orthorhombic Ge$_2$La$_7$Ru$_2$ (space group Imm2, no. 44) / r²SCAN / imaginary part of the interband dielectric function at 3 eV: 18 / imaginary part of the interband dielectric function at 5 eV: 6.5
cubic silver(I) molybdate (space group Fd$\bar{3}$m, no. 227) / r²SCAN / heat of formation: -1.3 eV/atom; vs experimental value: formation enthalpy -840.9 kJ/mol
Rb3Bi2PuS6 (space group C2/m) / r2SCAN+rVV10 shifted to the HSE06 gap / theoretical absorption onset relative to the band gap: 0.86 eV / absorption threshold for vertical transitions at α = 10 μm⁻¹: 4.28 eV / α$_{dir}$(589 nm): 0.00 per μm / maximum theoretical PV efficiency for a 0.5-micrometer-thick absorber (direct absorption only): 1.6 %
orthorhombic Si$_3$Sr$_2$Zn (space group Fmmm, no. 69) / r²SCAN / DOS(E$_F$): 0.39 per eV per atom
calcium sulfate hemihydrate (Ca$_2$(SO$_4$)$_2$·H$_2$O) (space group C2, no. 5) / r²SCAN / energy above hull (E$_{hull}$): 9 meV/atom / atomization energy per atom: 4.80 eV/atom / theoretical density: 2.75 g cm⁻³; vs experimental value: density 2.71 g/cm³ (bassanite, from X-ray cell)
rhombohedral Mg$_3$Nb$_2$O$_8$ (space group R$\bar{3}$m, no. 166) / PBEsol / softest optical mode frequency at q = 0 (negative if unstable): 133.2 cm-1 / ε$_∞$ (isotropic average): 3.596 / orientationally averaged refractive index in the long-wavelength limit: 1.896 / birefringence n$_∥$ − n$_⊥$ relative to the optic axis: 0.040
orthorhombic Au$_2$Sc$_3$Sn (space group Cmmm, no. 65) / r²SCAN / first-neighbor distance r(Sc–Au): 2.92 Å / first-neighbor distance r(Sc–Sn): 2.99 Å
rock-salt GaP (space group Fm-3m) / r²SCAN / electronic density of states near the Fermi level (within about 0.2 eV): 0.514 states/eV per atom / average Fermi velocity: 8.128 10⁵ m/s
tetragonal AuRuSc$_2$ (space group P4/mmm, no. 123), (101) slab, half a layer of Ru termination above Sc / r²SCAN / work function φ: 3.4 eV
monoclinic CoCsLaO$_4$ (space group P2$_1$/m, no. 11) / r2SCAN+U / heat of formation: -2.1 eV/atom
hexagonal C$_2$InSTa$_4$ (space group P$\bar{6}$m2, no. 187) / r²SCAN / maximum ρλ over the transport axes: 42.1 ×10⁻¹⁶ Ω m²
cubic Ag$_3$Ir (space group Pm$\bar{3}$m, no. 221) / SevenNet-0 (machine-learned potential) / V/N: 17 Å³/atom
cubic AgCa$_2$Sb (space group Fm$\bar{3}$m, no. 225) / r2SCAN+rVV10 / unscreened plasma frequency: 0.64 eV / v$_F$,rms: 4.11 ×10⁵ m/s / ρ$_0$ × λ: 608 ×10⁻¹⁶ Ω m²
monoclinic AgC$_2$CaO$_6$ (space group C2/c, no. 15) / r²SCAN / energy above hull (E$_{hull}$): 35 meV/atom / atomization energy per atom: 5.37 eV/atom / theoretical density: 3.62 g cm⁻³
tetragonal Ir$_5$Sc$_4$Y (space group P4/mmm, no. 123), under biaxial strain of +1.6% in the (001) plane / PET-OMat-S (machine-learned potential) / V/N: 18 Å³/atom
triclinic C$_3$H$_{12}$CuN$_2$O$_9$S (space group P$\bar{1}$, no. 2) / r2SCAN+rVV10 / effective density of states for holes at room temperature: 7.8e+20 per cm³ / valence-band separation E$_{v1}$ − E$_{v2}$ within the VBM spin channel: 0.35 eV / absolute energy difference between the majority- and minority-spin VBMs: 0.56 eV
monoclinic CoF$_6$Na$_2$Tl$_2$ (space group C2/m, no. 12) / r2SCAN+U / m$_e$* (DOS): 1.2 m_0 / effective density of states at the conduction band edge at room temperature: 3.5e+19 per cm³ / gap to the next-higher conduction band in the same spin channel: 1.38 eV / separation between E$_c$↑ and E$_c$↓: 0.02 eV / valence-band hole effective mass: 3.8 m_0 / hole DOS effective mass: 1.9 m_0
tetragonal tin(100)/cubic VFeSb(110) / r2SCAN+rVV10 with HSE06 band edges (remark: this method failed a lab check: a barrier's change between two metals on one substrate) / Schottky barrier height for electrons: 0.61 eV / Schottky barrier height for holes: 0.83 eV
orthorhombic B$_4$Fe$_2$Mo (space group Immm, no. 71), (112) slab, B termination above FeB / r²SCAN / displacement of surface boron atoms away from the middle of the slab: -0.12 Å
amorphous Ta$_2$O$_5$, Mo incorporated on the Ta site (MoTa), mean of the individual site values / r²SCAN (remark: the same calculation in HSE06 failed its lab check; a learned potential made the glass) / (0/1+) donor level above the valence band: 2.30 eV / (1−/0) acceptor level above the valence band: 2.92 eV / (2−/1−) double acceptor level above the valence band: 3.53 eV
orthorhombic Au$_3$Lu (space group Pmmn, no. 59) / r²SCAN / compression modulus: 125 GPa
ZrRu4Ga3 (space group R-3m) / r²SCAN / ε′(633 nm): 9.7 / dielectric loss factor ε″ at 633 nm wavelength: 17
triclinic C$_3$H$_{14}$AgClN$_6$OS$_3$ (space group P$\bar{1}$, no. 2) / r2SCAN+rVV10 / C$_{44}$: 9.0 GPa / C$_{55}$: 8.4 GPa / C$_{66}$: 12.8 GPa / C$_{14}$: 0.1 GPa / C$_{15}$: -0.2 GPa / C$_{16}$: -10.9 GPa
tetragonal CuMg$_5$Rh$_4$ (space group P4/mmm, no. 123) / r²SCAN / maximum ρλ over the transport axes: 13.2 ×10⁻¹⁶ Ω m²
orthorhombic As$_2$Fr$_2$InNa (space group Ibam, no. 72) / r2SCAN+rVV10 / principal EFG component V$_{zz}$ at the In site: -0.86 ×10²¹ V/m² / In quadrupolar asymmetry parameter η$_Q$: 0.40 / magnitude of the In quadrupole coupling constant: 16.1 MHz / highest NQR transition frequency for In: 2.65 MHz / principal EFG component V$_{zz}$ at the As site: -13.3 ×10²¹ V/m² / As quadrupolar asymmetry parameter η$_Q$: 0.01
monoclinic ordered Hf$_{0.5}$Ti$_{0.5}$Se$_2$ (space group C2/m, no. 12) / r2SCAN+rVV10 / principal EFG component V$_{zz}$ at the Hf site: -7.10 ×10²¹ V/m² / Hf quadrupolar asymmetry parameter η$_Q$: 0.11 / magnitude of the Hf quadrupole coupling constant: 579 MHz / highest NQR transition frequency for Hf: 124 MHz / principal EFG component V$_{zz}$ at the Ti site: -1.71 ×10²¹ V/m² / Ti quadrupolar asymmetry parameter η$_Q$: 0.09
GdCo3Ga2 (space group P6/mmm) / r²SCAN / logarithmic volume derivative of the magnetic moment: 0.94 / K: 117 GPa
cubic ordered AlSb$_{0.125}$As$_{0.875}$ (space group F$\bar{4}$3m, no. 216), neutral missing Sb atom (VSb), antimony-rich environment / r²SCAN / formation energy of the unrelaxed defect: 4.15 eV / change in total magnetization: 1 Bohr magnetons
KRbCdZn2Se4 (space group Cm) / PBEsol (remark: doubtful) / directionally averaged hole effective mass (harmonic mean): 0.711 m_0
cubic AcH$_8$La$_3$ (space group Pm$\bar{3}$m, no. 221) / r²SCAN / V/N: 16 Å³/atom
orthorhombic GeNNi$_2$Sr (space group Cmcm, no. 63) / r²SCAN (remark: metallic, and in good metals electrons carry most of the heat) / K/G: 1.86 / longitudinal wave speed c$_L$: 5.40 km s⁻¹ / transverse sound velocity: 3.02 km s⁻¹ / average sound speed v$_{avg}$: 3.36 km s⁻¹ / Debye temperature: 409 K / minimum lattice thermal conductivity κ$_{min}$: 1.1 W/mK
Fe7Ga5Al19 (space group R-3), (10-11) surface, no spin / r²SCAN / γ$_{surf}$: 1.5 J/m2